r2SCAN gives Co2Rh (space group C2/m) a net magnetic moment μ of 1.6 μB/atom.
PBEsol+DMFT at 600 K with a fixed double counting gives Co6C9H14Se6 (space group Cm) (double counting: fixed, bands: pbesol, kelvin: 600) a proportion of states on the magnetic ions at the poorer edge of the DMFT band gap, defined as 0 if the gap is absent or set by a broad band of 0.00 %.
HSE06 predicts that a (01-1)-oriented surface of alpha-Y2Si2O7 (terminated by 3 O over O, from the bulk band edges) has a VBM depth below vacuum of 8.5 eV.
r2SCAN predicts that BaAu6Al (space group R-3m) has an absolute value of eQV_zz/h at the aluminum nucleus of 18.4 MHz and a position of the highest-frequency peak in the aluminum NQR spectrum of 5.53 MHz.
r2SCAN predicts that TiNb2AlB8 (space group P6/mmm) has a dip position in the reflection spectrum of 490 nm and a minimum reflectance of the dip of 49 %.
r2SCAN+SOC gives In substituting for Au in Ca2PtAu (space group P4/mmm) (1 in 8) an electronic DOS in a window of about ±0.4 eV centered on the Fermi energy of 0.434 states/eV per atom.
r2SCAN predicts that W2Ni8Pt (space group C2/m) has a bulk elastic modulus of 249 GPa.
r2SCAN+rVV10 predicts that Ba3La4Te8 (space group C2/m) has an orbital-resolved DOS at EF for Ba 5d (eV⁻¹ per Ba atom) of 0.34, an orbital-resolved DOS at EF for La 5d (eV⁻¹ per La atom) of 0.81, an orbital-resolved DOS at EF for La 4f (eV⁻¹ per La atom) of 0.14, an orbital-resolved DOS at EF for Te 5s (eV⁻¹ per Te atom) of 0.001 and an orbital-resolved DOS at EF for Te 5p (eV⁻¹ per Te atom) of 0.040.
revPBE0 gives Na2H2SSe (space group Pm) a computed energy band gap of 4.8 eV.
r2SCAN+rVV10 predicts that LiPdPaTe3 (space group P21/m) has a shear modulus of 19.3 GPa, a modulus of elasticity in tension of 48.6 GPa, a Poisson's ratio σ of 0.26, a ρ_calc of 7.82 g cm⁻³, a bulk modulus B of 28.7 GPa and a universal anisotropy of 1.5.
r2SCAN predicts that Sr4PbCeO8 (space group P2/m) has an effective mass of holes in a direction inclined at 2° to [10−1] of 3.6 mₑ, an effective mass of holes in a direction inclined at 26° to [101] of 9.8 mₑ and a b-axis hole mass mh,b of 11 mₑ.
r2SCAN predicts that LaAgAl2 (space group R-3m) has an orbital-resolved DOS at EF for La 5d (eV⁻¹ per La atom) of 0.93, an orbital-resolved DOS at EF for La 4f (eV⁻¹ per La atom) of 0.081, an orbital-resolved DOS at EF for Ag 4d (eV⁻¹ per Ag atom) of 0.068 and an orbital-resolved DOS at EF for Al 3p (eV⁻¹ per Al atom) of 0.34.
r2SCAN gives VPt4 (space group I4/m) a shortest Pt–Pt bond length of 2.72 Å and a minimum vanadium–platinum bond distance d_min of 2.74 Å.
WC gives GeAs2 (space group Pa-3) a cell volume per atom of 21 Å3/atom.
HSE06 + SOC gives holes in AgGe2As3 (space group Cc) a (S²σ/τ)_max at room temperature of 6.1 ×10¹⁰ W/(m K² s), a (S²σ/τ)_max at T = 600 K of 14 ×10¹⁰ W/(m K² s) and a (S²σ/τ)_max at T = 900 K of 19 ×10¹⁰ W/(m K² s).
r2SCAN gives Si3N4 (space group P2/m) a computed smallest direct gap of 3.88 eV. As measured, Si3N4 (cubic spinel, Fd-3m) has a band gap of 4.8 eV (powder, soft X-ray absorption and emission spectroscopy).
HSE06 predicts that Sc2Te (space group I4/mmm) has a computed energy band gap of 0.0 eV.
r2SCAN+rVV10 gives BiGaAlSe4 (space group P4/nnc) (evaluated at temperature T = 600 K) a cutoff frequency for 50% of the phonon heat transport of 25 cm⁻¹ and a cutoff frequency for 90% of the phonon heat transport of 133 cm⁻¹.
r2SCAN predicts that Sr2MgGa3Ge4 (space group P-4m2) has a volume-normalized absorption cross section of a small nanosphere in water (400–700 nm) of 11 μm²/μm³ and a volume-normalized absorption cross section of a small nanosphere in water (700–1350 nm) of 5.6 μm²/μm³.
r2SCAN gives RbK2PtO4 (space group I-4m2) a formation energy from the elements of -1.2 eV per atom.
r2SCAN predicts that UPdPt6 (space group P4/mmm) has a computed band gap with SOC of 0.00 eV.
r2SCAN predicts that AlRhNpO6 (space group P42nm) has a minimum aluminum–oxygen bond distance d_min of 1.89 Å, a minimum rhodium–oxygen bond distance d_min of 2.02 Å and a minimum neptunium–oxygen bond distance d_min of 2.06 Å.
r2SCAN gives Ba3Pt3Zn2 (space group Cmcm) a zinc electric field gradient (Vzz) of 9.29 ×10²¹ V/m², a (Vxx − Vyy)/Vzz at the Zn site of 0.21, an absolute value of eQV_zz/h at the zinc nucleus of 27.4 MHz and a position of the highest-frequency peak in the zinc NQR spectrum of 8.15 MHz.
r2SCAN predicts that KNaZnO2 (space group C2/c) has a second-order elastic constant C46 of 8.8 GPa.
r2SCAN gives amorphous Ge0.19Se0.51S0.3 (remark: a learned potential made the glass) an εs of 6.680.
r2SCAN+U predicts that normal spinel Mg2TiO4 has a cell volume per atom of 11 Å3/atom.
r2SCAN+rVV10 shifted to the HSE06 gap gives RbAgCaCl4 (space group P21/m) a threshold energy for direct absorption of 1 per micrometer of 5.10 eV, a computed absorption threshold measured from the band-gap energy of 0.20 eV, a threshold energy for direct absorption of 10 per micrometer of 6.11 eV, an α_direct at λ = 589 nm of 0.00 per μm and a photovoltaic efficiency limit of a 0.5 μm film from direct optical transitions of 0.0 %.
r2SCAN+rVV10 predicts that C28H34N8O8S2 (space group P-1) has a C 2p orbital occupancy per atom of 2.7, a centroid of the occupied C 2p PDOS (E_VBM = 0) of -4.92 eV, a H 1s orbital occupancy per atom of 0.6, a centroid of the occupied H 1s PDOS (E_VBM = 0) of -6.44 eV, an O 2p orbital occupancy per atom of 4.7 and a centroid of the occupied O 2p PDOS (E_VBM = 0) of -3.76 eV.
vdW-DF3-opt2 gives MoRu3Al2 (space group P4/mmm) (remark: doubtful: it includes the strain energy of another functional's geometry) a formation energy from the elements of -0.4 eV per atom.
MS-B86bl predicts that Hf2Ta3Pt (space group R-3m) has a cell volume per atom of 19 Å3/atom.
HSE06 + SOC predicts that free carriers (electrons) in AlTaO4 (space group C2/m) has a thermoelectric power at room temperature and a carrier density of 1e+18 cm⁻³ of -613 μV/K, a thermoelectric power at room temperature and a carrier density of 1e+19 cm⁻³ of -416 μV/K, a thermoelectric power at room temperature and a carrier density of 1e+20 cm⁻³ of -224 μV/K and a thermoelectric power at room temperature and a carrier density of 1e+21 cm⁻³ of -65 μV/K.
r2SCAN predicts that Ca2NbWN5 (space group Cmc21) (evaluated at temperature T = 300 K) has a frequency at which the normalised accumulated lattice thermal conductivity for 100 nm crystallites reaches 50% of 88 cm⁻¹ and a frequency at which the normalised accumulated lattice thermal conductivity for 100 nm crystallites reaches 90% of 231 cm⁻¹.